Formula  Symmetry  System  Functional  Remark  V/N [A^3/atom]  experiment
Hf1 O3 Pb1  R-3, rhombohedral  -  HSE06+D3  -  16.2  Hf1 O3 Pb1 (Pbam): volume = 14.10 Å³/atom (100 K, diffraction)
Fe2CoGa  F-43m  -  OFR2  -  11.3  Fe2CoGa (Fm-3m): volume = 11.99 Å³/atom (diffraction)
La1 S3 Tl3  R-3, rhombohedral  -  r2SCAN+rVV10  -  30.9  -
Al1 Rh2 Ta1  P4/mmm, tetragonal  -  HSE06  -  14.3  -
layered LiVO2  -  -  AM05  -  8.2  -
Cu6 Fe1 S8 Sn1  F-43m, cubic  -  r²SCAN  -  18.4  -
Mg4 Mn1 Se2 Te3  Imm2, orthorhombic  -  AM05  not the ground state  30.5  -
CoGa2O4  Imma  -  revPBE  -  10.8  -
V5 W2 Zr1  I4/mmm, tetragonal  -  r2SCAN+SOC  -  14.9  -
Cu1 Ir1 Si2  P21, monoclinic  -  r²SCAN  -  13.3  -
Br6 Hg1 Np1 Tl2  R3, rhombohedral  -  r2SCAN+U  -  42.6  -
ThTlAuS3  Cmcm  -  PET-OMat-S (machine-learned potential)  -  27.5  -
ordered chalcopyrite ZnSnP2  -  -  HSE06  -  22.8  -
Al1 K1 Sb4  Pnma, orthorhombic  -  r2SCAN+rVV10  -  32.8  -
Ti4VAl3  Pmma  -  r²SCAN  -  16.2  -
As5 Ga4 In2 P1  Pmm2, orthorhombic  -3.6% uniaxial strain along [001]  SevenNet-l3i5+D3(BJ) (machine-learned potential)  -  23.9  -